Calculated properties

Q: What does MACE-MPA-0 (machine-learned potential) give for BaCu3O4 in No. 65 (uniaxial [001] strain of +2.25%)?
A: The mean atomic volume is 16 Å³ per atom.
As measured, unstrained BaCu3O4 (Cmmm) has a volume of 14.97 Å³/atom (diffraction).

Q: What does r2SCAN give for Y2Si(PO4)2(P2O7) in No. 18?
A: The calculated density is 3.02 g/cc.

Q: What does r2SCAN give for YBO3 in Pnma?
A: The E_hull is 44 meV atom⁻¹, the cohesive energy (E_coh) is 7.10 eV per atom and the calculated density is 4.09 g/cc.

Q: What does r2SCAN give for ordered Ta1.5Nb0.5W in No. 123?
A: The B0 is 226 GPa.